Experimental results

compound & method & NMR chemical shift [ppm] \\
\hline
BaZrO3 (Pm-3m, relative to liquid water, for O) & experiment & 376 \\